compound, symmetry, functional, result, measured
RhCuH2, P-6m2, DFT (r2SCAN), calculated band gap Eg 0.00 eV, -
zinc-blende GaAs, F-43m, DFT-PBEsol, mean atomic volume 22.7 Å^3/atom, volume 22.59 Å³/atom (diffraction)